## tetragonal InAu<sub>6</sub>Sb [I4/mmm, No. 139]
r2SCAN meta-GGA results
E<sub>form</sub>: -0.03 eV atom⁻¹

## monoclinic C<sub>16</sub>H<sub>6</sub>O<sub>8</sub>Pb<sub>2</sub> [C2/m, No. 12]
r2SCAN+rVV10 results
modulus of rigidity (G): 13.8 GPa
Young's modulus (Y): 36.5 GPa
Poisson ratio (ν): 0.32
calculated density: 3.54 g/cm^3
modulus of hydrostatic compression: 30.7 GPa
universal elastic anisotropy (A<sub>U</sub>): 7.5

## 4H-tin disulfide [P6<sub>3</sub>mc, No. 186], Ag at the Sn position (AgSn), 1 in every 8 substituted
TASK results
remark: doubtful: the moment doesn't fit the electron count, so bands are partly filled on this k-mesh
calculated largest E<sub>g</sub> near the Fermi energy: 0.893 eV
calculated energy separation between the highest filled and lowest empty states: 0.000 eV
expt.: undoped SnS2 (4-layer polytype, P63mc): band gap 2.22 eV (optical absorption)

## triclinic NaAuI<sub>4</sub>O<sub>12</sub> [P1, No. 1], Na-site vacancy (VNa), Δμ from equilibrium with the host's decomposition products
r2SCAN with HSE06 band edges results
defect formation energy at the valence band maximum (q = +1): 1.54 eV
defect formation energy at the valence band maximum (q = 0): 1.82 eV
defect formation energy at the valence band maximum (q = -1): 2.90 eV

## tetragonal ordered HgS<sub>0.5</sub>Se<sub>0.5</sub> [I-42d, No. 122]
r2SCAN meta-GGA results
lowest zone-center optical phonon frequency (negative if imaginary): 14.75 1/cm

## Ba2TeSe2 [I4/mmm], S on Se's site, in the growth that favours it most
r2SCAN+rVV10 with HSE06 band edges results
remark: further charges may be stable
defect formation energy at the valence band maximum (q = +2): 0.87 eV
defect formation energy at the valence band maximum (q = 0): 0.08 eV

## monoclinic YLa<sub>3</sub>Te<sub>6</sub> [P2<sub>1</sub>/c, No. 14]
r2SCAN+rVV10 results
average net Bader charge per La atom: 1.75 e
average net Bader charge per Y atom: 1.85 e
average net Bader charge per Te atom: -1.18 e

## orthorhombic SnCuBi<sub>2</sub>S<sub>5</sub>(010) surface [Cmc2<sub>1</sub>, No. 36], SnS<sub>2</sub>-terminated, with Bi beneath
r2SCAN meta-GGA results
isotropic part of the surface stress tensor (positive for tension): 1.7 N/m

## Cs3ThNp2Se6 [C2/m]
r2SCAN+rVV10 results
J<sub>s</sub>: 0.25 T
spin polarization of the density of states at the Fermi level: 40 %

## trigonal V<sub>2</sub>GdK<sub>2</sub>RbO<sub>8</sub> [P-3m1, No. 164]
r2SCAN meta-GGA results
average net Bader charge per Rb atom: 0.89 e
average net Bader charge per K atom: 0.86 e
average net Bader charge per Gd atom: 2.21 e
average net Bader charge per V atom: 2.24 e
average net Bader charge per O atom: -1.16 e

## MnPd2Pt5 [I4/mmm]
r2SCAN meta-GGA results
remark: metallic, and in good metals electrons carry most of the heat
electronic thermal conductivity at room temperature from the Wiedemann–Franz law (PBEsol): 67 W/m·K
bulk-to-shear modulus ratio: 2.94
longitudinal wave velocity: 4.36 km/s
transverse wave speed c<sub>T</sub>: 2.11 km/s
Debye sound velocity v<sub>D</sub>: 2.37 km/s
θ<sub>Debye</sub>: 286 K
minimum lattice contribution to the thermal conductivity: 0.78 W/m·K

## orthorhombic BaBiBF<sub>10</sub> [Pnma, No. 62]
r2SCAN meta-GGA results
size of the Bi NMR quadrupolar coupling C<sub>Q</sub>: 25.0 MHz
highest NQR transition frequency for Bi: 3.94 MHz
principal EFG component V<sub>zz</sub> at the B site: 0.072 ×10²¹ V/m²
(V<sub>xx</sub> − V<sub>yy</sub>)/V<sub>zz</sub> at the B site: 0.02
size of the B NMR quadrupolar coupling C<sub>Q</sub>: 0.071 MHz
highest NQR transition frequency for B: 0.035 MHz

## triclinic V<sub>9</sub>Se<sub>8</sub> [P1, No. 1]
r2SCAN meta-GGA results
bulk modulus B: 58 GPa

## monoclinic CuNi<sub>3</sub>Si<sub>4</sub> [Pm, No. 6]
r2SCAN meta-GGA results
r2SCAN square-wire resistivity ρ (w = 8 nm, T = 300 K): 20.3 μΩ·cm

## manganese telluride (10-10)/bismuth diselenide (10-1) interface
r2SCAN+rVV10 results
minimum distance across the interface d<sub>min</sub>: 2.62 Å

## tetragonal platinum(II) sulfide [P4<sub>2</sub>/m, No. 84]
HSE06 hybrid DFT results
lowest zone-center optical phonon frequency (negative if imaginary): 85.44 1/cm